| Compound | Symmetry | System | Theory | Result | lab value |
|---|---|---|---|---|---|
| TiRu2Os3Al4 | P4/mmm | - | r²SCAN | K_0 243 GPa | - |
| ordered Cd0.5Hg0.5S | P3m1 | - | PET-OMAD-S (machine-learned potential) | lowest ω_opt(Γ) (< 0 if imaginary) 28.88 cm⁻¹ | - |
| Th2MgC2Cl2 | R-3m | - | r²SCAN+rVV10 | shear modulus 21 GPa; Young's modulus E 54 GPa | - |
| KIF4 (potassium tetrafluoroiodate(III)) | P4/mbm | - | PBE0 | mean atomic volume 20.1 A^3/atom | - |
| LuN2 | Fm-3m | - | GGA-PBE | density of states within about 0.2 eV of the Fermi energy 1.232 states/eV per atom; average band velocity magnitude at E_F 3.526 10⁵ m/s | - |
| WRhCo2 | P4/mmm | - | MACE-MPA-0 (machine-learned potential) | lowest ω_opt(Γ) (< 0 if imaginary) 115.1 cm⁻¹ | - |
| TlWF7 | R3 | - | r²SCAN | formation energy from the elements -2.70 eV per atom | - |
| half-Heusler YNiSb | - | +3% uniaxial strain parallel to [001] | GGA-PBEsol | lowest ω_opt(Γ) (< 0 if imaginary) 154.9 cm⁻¹; Tr(κ_L)/3 at 300 K 8.272 W/mK; basal-plane (⊥ c) lattice thermal conductivity at T = 300 K 8.761 W/mK; c-axis lattice thermal conductivity at 300 K 7.293 W/mK; mean phonon thermal conductivity κ_ph at 300 K, excluding phonon-isotope scattering 8.462 W/mK | unstrained YNiSb (F-43m): thermal conductivity 2.3 W/(m K) (300 K, lattice part) |